{"compound": "Li₂TiTeO₆", "space_group": "R3, #146", "system": "point defect Ta_Ti, 1 in 4", "method": "r²SCAN+SOC", "calculated maximum bandgap in the neighbourhood of the Fermi energy [eV]": 2.897, "calculated energy separation between the highest filled and lowest empty states [eV]": 0.000, "experimental value": "undoped Li2TiTeO6 (Pnn2): band gap 3.67 eV"}
{"compound": "Sr2CN2F2", "space_group": "P-3m1", "system": "O substituting for F, 1 in 8", "method": "DD-PBE0", "calculated maximum bandgap in the neighbourhood of the Fermi energy [eV]": 4.253, "calculated energy separation between the highest filled and lowest empty states [eV]": 2.204, "total magnetization of the cell [Bohr magnetons]": 1, "largest single-site spin moment (m_max) [Bohr magnetons]": 0.866}
{"compound": "La2ScAlO6", "space_group": "R3", "method": "r2SCAN", "calculated maximum bandgap in the neighbourhood of the Fermi energy [eV]": 4.656, "calculated energy separation between the highest filled and lowest empty states [eV]": 4.656}
{"compound": "chalcopyrite CuGaSe2", "space_group": "I-42d", "method": "CAM-B3LYP", "calculated maximum bandgap in the neighbourhood of the Fermi energy [eV]": 3.869, "calculated energy separation between the highest filled and lowest empty states [eV]": 3.869, "experimental value": "band gap 1.6 eV"}
{"compound": "silicon dioxide", "space_group": "Cc, #9", "system": "point defect Ga_Si (site 2 of 2), 1 in 16", "method": "PBEsol", "calculated maximum bandgap in the neighbourhood of the Fermi energy [eV]": 5.344, "calculated energy separation between the highest filled and lowest empty states [eV]": 0.000, "experimental value": "undoped SiO2 (amorphous, fused silica): band gap 9.0 eV (298 K)"}
{"compound": "CaAgF₄", "space_group": "C2/c, #15", "system": "point defect V_Ag×, 24-atom cell", "method": "HSE06", "calculated maximum bandgap in the neighbourhood of the Fermi energy [eV]": 4.306, "calculated energy separation between the highest filled and lowest empty states [eV]": 0.090, "total magnetization of the cell [Bohr magnetons]": 1, "largest single-site spin moment (m_max) [Bohr magnetons]": 0.322}
{"compound": "Mg₂MnGaN₄", "space_group": "Pmn2₁, #31", "method": "B3LYP", "calculated maximum bandgap in the neighbourhood of the Fermi energy [eV]": 2.055, "calculated energy separation between the highest filled and lowest empty states [eV]": 2.055, "largest single-site spin moment (m_max) [Bohr magnetons]": 1.782}
{"compound": "CdAt₃", "space_group": "C2, #5", "method": "HSE06", "calculated maximum bandgap in the neighbourhood of the Fermi energy [eV]": 2.325, "calculated energy separation between the highest filled and lowest empty states [eV]": 2.325}
{"compound": "Cd₃S₂Te", "space_group": "Cm, #8", "method": "HSE06", "calculated maximum bandgap in the neighbourhood of the Fermi energy [eV]": 1.479, "calculated energy separation between the highest filled and lowest empty states [eV]": 1.479}
{"compound": "KVS2O8", "space_group": "C2/m", "system": "neutral O vacancy (site 3 of 3), 36-atom cell", "method": "HSE06", "remark": "doubtful", "calculated maximum bandgap in the neighbourhood of the Fermi energy [eV]": 2.920}
{"compound": "La₃CrAlS₇", "space_group": "P6₃, #173", "method": "HSE06", "remark": "doubtful", "calculated maximum bandgap in the neighbourhood of the Fermi energy [eV]": 1.805}
{"compound": "layered lithium niobite", "method": "DSH", "calculated maximum bandgap in the neighbourhood of the Fermi energy [eV]": 2.634, "calculated energy separation between the highest filled and lowest empty states [eV]": 2.634}